Calculated properties

At the r2SCAN+rVV10 level, K2HgAuCl6 (C2/m) shows a net magnetization of 0.0 μB/atom.
According to DFT-r2SCAN, Gd2SiO5 (C2/c) has a net magnetization of 0.0 μB/atom.
According to DFT-r2SCAN, CrWN2 (No. 8) (-2.25% biaxial strain in the (001) plane) has a net magnetization of 0.0 μB/atom.
At the DFT-r2SCAN level, Y2ScSi2 (P4/mbm) shows a net magnetization of 0.1 μB/atom.
According to DFT-r2SCAN, RbCuPdF5 (No. 62) has a net magnetization of 0.0 μB/atom.
At the DFT-r2SCAN level, RbNaSmTaO5 (No. 129) (remark: 4f moments left out) shows a net magnetization of 0.0 μB/atom.
According to DFT-r2SCAN, NbCoAs (Pnma) has a net magnetization of 0.3 μB/atom.
According to DFT-r2SCAN, Y2Cu (No. 139) has a net magnetization of 0.0 μB/atom.
According to DFT-HSE06, a film, in (100) orientation, of Ni5Ge (about 11 Å thick, with Pt for the outermost Ni) has a net magnetization of 0.5 μB/atom.
According to r2SCAN+U, Na4FeAl3O8 (No. 1) has a net magnetization of 0.3 μB/atom.
At the r2SCAN+D4 level, Ta2S (P4/nmm) shows a net magnetization of 0.0 μB/atom.
At the DFT-r2SCAN level, Pd7Pt4Ag (P-3m1) shows a net magnetization of 0.3 μB/atom.
According to DFT-r2SCAN, V5Cr4Ga (P4/mmm) has a net magnetization of 0.0 μB/atom.
According to DFT-r2SCAN, Fe3Si (No. 225) (-2.4% uniaxial strain along [001], other dimensions held) has a net magnetization of 1.6 μB/atom. Measurements on unstrained Fe3Si (DO3, Fm-3m) find a saturation moment per atom of 1.2 μB (extrapolated to 0 K).
According to r2SCAN+U, Sr3MnFeO7 (No. 107) has a net magnetization of 0.3 μB/atom.
According to r2SCAN+U, BaFe2O(BO3)2 (R32) has a net magnetization of 0.0 μB/atom.
According to DFT-r2SCAN, Ta2Fe3Co (No. 166) has a net magnetization of 0.0 μB/atom.
At the HSEsol level, Co2VGa (No. 225) shows a net magnetization of 0.5 μB/atom. As measured, Co2VGa (Fm-3m) has a saturation moment per atom of 0.4825 μB (L2_1 cubic full Heusler, 0 K, vibrating sample magnetometry).
According to DFT-r2SCAN, AgMg(SO4)2 (C2/m) has a net magnetization of 0.0 μB/atom.
At the r2SCANh level, YV3O6 (C2/m) shows a net magnetization of 0.0 μB/atom.
At the DFT-PBEsol level, ThCr2Si2C (No. 123) (remark: the magnetic order is undecided) shows a net magnetization of 0.0 μB/atom.
At the DFT-r2SCAN level, Cr5Ge3B (No. 193) shows a net magnetization of 0.8 μB/atom.
According to optB88-vdW, MnRh2Cd4 (P4/mmm) (on the lattice of MnRh2Ga4) has a net magnetization of 0.0 μB/atom.
At the DFT-r2SCAN level, Pd4Co5 (No. 139) shows a net magnetization of 1.2 μB/atom.